Simulation summary

- Eu2Mo2O7 in R-3m, rhombohedral: r2SCAN+U net spin moment 1.45 μB per atom
- Cu2BeGe2Si3As8 in P-4, tetragonal: HSE06 net spin moment 0.00 μB per atom
- NiPt in Cmmm: r2SCAN net spin moment 0.59 μB per atom; vs experiment: Ni0.5Pt0.5 (alloy, Fm-3m): saturation moment per atom = 0.22 μB (average moment per atom)
- Ca4TiSnGe4F30 in R-3, rhombohedral: r2SCAN net spin moment 0.00 μB per atom